## La₂PdPt₃Sn₂ in P3m1
r2SCAN results
formation energy: -0.98 eV/atom

## Bi₂ZnZrO₆ in R3
r2SCAN results
electron mass (in the ab plane): 0.75 m_e
electron mass (along c): 0.58 m_e

## 1L-Mo₀.₂₅W₀.₇₅Te₂/1L-WTe₂
r2SCAN+rVV10 with HSE06 band edges results
remark: this method failed a lab check: barrier for holes
hole barrier from the lower sheet into the upper: 0.0902 eV

## Pd2Ni3Sn2 in R-3m
PBEsol results
volume: 14.4 Å³/atom

## CdBeS₂ in Pna2₁
r2SCAN results
formation energy: -0.98 eV/atom

## Mo₆Co₇ in R3̄m, calculated at 300 K
r2SCAN results
frequency below which heat is carried (50%): 87 cm-1
frequency below which heat is carried (90%): 203 cm-1

## Pd₈Te in I4/mmm, dilute Cu solute
r2SCAN results
remark: it replaces Te; with a chemical potential of -1.25 eV for the replaced atom
heat of solution from its element: -0.29 eV

## SrLaMgTaO₆ in Pc
r2SCAN results
remark: signs depend on the cell's orientation
piezoelectric stress coefficient (e11): -0.27 C/m²
piezoelectric stress coefficient (e12): -0.01 C/m²
piezoelectric stress coefficient (e13): -0.02 C/m²
piezoelectric stress coefficient (e15): 0.16 C/m²
piezoelectric stress coefficient (e24): -0.26 C/m²
piezoelectric stress coefficient (e26): -0.13 C/m²

## RbPbP in P3m1
r2SCAN+rVV10 shifted to the HSE06 gap results
refractive index at 589 nm (across c): 3.81
refractive index at 589 nm (along c): 2.75

## Y₄Cu₃Ag in Pmmm
r2SCAN results
mean Bader charge (Y): 1.53 e
mean Bader charge (Cu): -1.52 e
mean Bader charge (Ag): -1.57 e

## beta-iron monoboride
AM05 results
volume: 7.7 Å³/atom
experimental value: volume = 8.23 Å³/atom (300 K, diffraction)

## TlC3H2Se in P-1
r2SCAN results
mean Bader charge (Tl): 0.57 e
mean Bader charge (C): -0.11 e
mean Bader charge (H): 0.05 e
mean Bader charge (Se): -0.35 e

## Tl₃PuSb₂Se₆ in C2/m
r2SCAN+rVV10 results
other spins edge below the valence band top: 0.36 eV
other spins edge above the conduction band bottom: 0.02 eV

## YNpAs₂ in P4/mmm
r2SCAN results
nearest neighbours (Np–As): 2.94 Å
nearest neighbours (Y–As): 2.94 Å

## hexagonal rubidium trifluorozincate, electrons
r2SCAN with spin–orbit coupling results
Seebeck coefficient at 300 K (doping 1e+18 per cm³): -394 μV/K
Seebeck coefficient at 300 K (doping 1e+19 per cm³): -202 μV/K
Seebeck coefficient at 300 K (doping 1e+20 per cm³): -66 μV/K

## NaSmCl4 in P-1
HSE06 results
remark: 4f levels left out
calculated least direct gap: 5.75 eV

## V₃CrFe₂ in Cmmm
r2SCAN results
states at the Fermi level per eV per atom of its element (V 3d): 0.83
states at the Fermi level per eV per atom of its element (Cr 3d): 0.36
states at the Fermi level per eV per atom of its element (Fe 3d): 0.37

## LaFe₂SiC in Cmcm
r2SCAN results
log moment slope with log volume: 1.36
hydrostatic bulk modulus: 117 GPa

## tetragonal CsAgO(110)/tetragonal SrWO₄(001) interface
r2SCAN+rVV10 with HSE06 band edges results
valence offset (film less substrate): 2.66 eV
conduction offset (film less substrate): -0.560 eV

## In₅P₂As₃ in C2
SevenNet-0 (machine-learned potential) results
lowest optical phonon at the zone centre (negative if imaginary): 61.55 cm⁻¹

## Mg3FePt12 in P4/mmm
r2SCAN results
volume: 15.0 Å³/atom

## BaAg2Hg2O4 in P4/nbm
r2SCAN with spin–orbit coupling results
undoped carriers of each sign (900 K): 1.3e+16 per cm³

## Cs₂MgSn in Cmcm
r2SCAN results
bulk over shear modulus: 2.24
longitudinal sound speed: 2.27 km/s
transverse sound speed: 1.20 km/s
mean sound speed: 1.34 km/s
Debye temperature: 110 K
minimum lattice thermal conductivity: 0.20 W/(m K)

## Ba₂AsS₃I in Pnma, point defect Asᵢ
the study of a defect in DD-RSH-CAM (with r2SCAN+rVV10's lattice and size correction) results
defect's donor level by DD-RSH-CAM, below the conduction-band bottom: 2.07 eV
defect's acceptor level by DD-RSH-CAM, above the valence-band top: 2.06 eV
defect's deepest level by DD-RSH-CAM, from the nearer band edge: 2.06 eV